Calculated properties

C5H8N2O (P-1) / r2SCAN+rVV10 / electron effective mass: 3.50 m₀
NaPbP<sub>3</sub>O<sub>9</sub> (#2) / r2SCAN shifted to the HSE06 gap / refractive index in the long-wavelength limit: 1.69 / high-frequency dielectric constant: 2.85 / n(589 nm): 1.71 / zero-frequency electronic birefringence Δn(0): 0.037 / birefringence at 589 nm: 0.039 / ν<sub>d</sub>: 51
La<sub>6</sub>Au<sub>2</sub>PN (#14) / r2SCAN+rVV10 / EFG tensor eigenvalue V<sub>zz</sub> for P: -0.46 ×10²¹ V/m² / phosphorus electric field gradient (EFG) asymmetry parameter: 0.87 / EFG tensor eigenvalue V<sub>zz</sub> for N: 1.13 ×10²¹ V/m² / nitrogen electric field gradient (EFG) asymmetry parameter: 0.49 / size of the N NMR quadrupolar coupling C<sub>Q</sub>: 0.560 MHz / highest nuclear quadrupole resonance frequency of nitrogen: 0.488 MHz
Ba<sub>2</sub>Ir<sub>2</sub>SnSi (#99) / r2SCAN+rVV10 / barium 5p occupation number per atom: 6.0 / centre of gravity of the occupied Ba 5p states with respect to the Fermi energy: -14.09 eV / iridium 5d occupation number per atom: 8.2 / centre of gravity of the occupied Ir 5d states with respect to the Fermi energy: -3.00 eV / tin 5s occupation number per atom: 1.6 / centre of gravity of the occupied Sn 5s states with respect to the Fermi energy: -7.72 eV
Zr2AuAl (P4/mmm) / r2SCAN meta-GGA / shear modulus: 42.8 GPa / tensile modulus: 115 GPa / lateral contraction ratio ν: 0.34 / ρ<sub>calc</sub>: 8.75 g cm⁻³ / bulk modulus B: 122 GPa / universal elastic anisotropy index: 3.4
AuCu3-type ScIn<sub>3</sub> (#221) / r2SCAN meta-GGA / cell volume per atom: 22.6 A^3/atom [measured: volume = 22.18 Å³/atom (diffraction)]
ScPd<sub>7</sub>Au<sub>4</sub> (#2) / r2SCAN meta-GGA / ω<sub>p</sub>: 4.65 eV / Fermi velocity v<sub>F</sub> (rms): 6.47 ×10⁵ m/s / bulk resistivity × electron mean free path: 15.6 ×10⁻¹⁶ Ω m² / lowest plasma frequency ω<sub>p</sub>: 3.85 eV / largest principal plasma frequency: 5.38 eV / ρλ product along the best axis: 12.1 ×10⁻¹⁶ Ω m²
Fm-3m GeTe (111)/P-42<sub>1</sub>m BaSe<sub>3</sub> (100) heterojunction / r2SCAN+rVV10 with HSE06 band edges / valence band lineup (film measured from the substrate): 1.83 eV / conduction band lineup (film measured from the substrate): 0.25 eV